Simulation summary

We ran r2SCAN+U on Fe2O3 (Ia-3) and found that its calculated bandgap is 2.12 eV. Measurements on Fe2O3 (Ia-3) find a band gap of 1.9 eV (β). We ran hybrid DFT (HSE06) on the complex formed by Mg on the Zn site and N on the O site in B4 zinc(II) oxide and found that its metastable transition level ε(+2/+1) measured from the VBM is 0.46 eV, its metastable transition level ε(+2/+1) measured down from the CBM is 2.07 eV, its metastable transition level ε(+1/0) measured from the VBM is 0.26 eV and its metastable transition level ε(+1/0) measured down from the CBM is 2.27 eV. We ran DFT (r2SCAN) on Pt4YLa (F-43m) and found that its Drude plasma frequency is 2.98 eV, its Fermi velocity vF (rms) is 5.28 ×10⁵ m/s and its electrical resistivity times electron MFP is 29.4 ×10⁻¹⁶ Ω m². When NaAg2PO4 (I-42m) is calculated with DFT (r2SCAN), the EFG tensor eigenvalue Vzz for P is -0.24 ×10²¹ V/m², the EFG asymmetry parameter η at the P site is 0.00, the EFG tensor eigenvalue Vzz for O is 8.04 ×10²¹ V/m², the EFG asymmetry parameter η at the O site is 0.65, the unsigned quadrupole coupling constant (QCC) of O is 4.98 MHz and the max. NQR freq. (O) is 1.40 MHz. We ran r2SCAN+rVV10 on molybdenum(IV) telluride (Cmce) and found that its ΔEf is -0.29 eV/atom. When MoTe2 (P21/m) is measured, the formation enthalpy is -84 kJ/mol (powder, 298.15 K, quoted from O'Hare and Hope). We ran r2SCAN+rVV10 with HSE06 band edges on Tb on the In site in In2GeSe (I-42d) (at the chemical potential limit most favorable to the defect) (remark: further charges may be stable) and found that its formation energy in the +2 charge state with the Fermi level at the valence band maximum is 2.22 eV and its formation energy in the 0 charge state with the Fermi level at the valence band maximum is 2.26 eV. When Ag2NOF7 (110) (P2_1) is calculated with r2SCAN+rVV10 (remark: may be polar), the E_surf is 0.29 J m⁻². When Cu3Ti (I4/mmm) (in the TiAl3 lattice) is calculated with DFT-PBEsol, the wavenumber of the lowest-lying optical phonon at the Brillouin zone centre (negative if imaginary) is 49.82 cm-1. When K2TmPuO6 (Fm-3m) is calculated with DFT (r2SCAN) (remark: 4f levels left out), the energy above the convex hull is 0.0 meV per atom, the crystal density is 6.56 g/cc and the M_tot (excl. 4f) is 0.00 μB per formula unit. When SnGeOF2 (C2/m) is calculated with r2SCAN+rVV10, the pressure coefficient of the highest-frequency mode is 8.1 cm-1/GPa, the mode Grüneisen parameter γ of the highest optical phonon is 0.23, the minimum Grüneisen coefficient of vibrational modes with wavenumbers of at least 50 cm-1 is -0.46 and the bulk modulus (K) is 19 GPa. We ran DFT (r2SCAN) on Y6Si2TeS3 (C2/m) and found that its ΔEf is -1.72 eV/atom. We ran DFT (r2SCAN) on Ga3Y7N2 (Cmmm) and found that its EFG tensor eigenvalue Vzz for N is -1.63 ×10²¹ V/m², its EFG asymmetry parameter η at the N site is 0.54, its unsigned quadrupole coupling constant (QCC) of N is 0.808 MHz and its max. NQR freq. (N) is 0.716 MHz. When Bi2PbK2 (C2/m) is calculated with r2SCAN+rVV10, the energy above the convex hull is 14 meV per atom, the atomization energy per atom is 2.40 eV/atom, the crystal density is 6.18 g/cc and the formation energy with SOC is -0.403 eV/atom. When Al4ScCa (Pmma) is calculated with SevenNet-l3i5 (machine-learned potential), the bulk modulus K is 65 GPa. When Hg6TeSe5 (P1) (in the Cd6TeSe5 lattice) is calculated with HSE12s, the calculated bandgap is 0.93 eV. We ran r2SCAN+rVV10 on Al5Zr6C9 (P6_3/mmc) and found that its absolute reflectance anisotropy between polarizations at 633 nm is 24 points.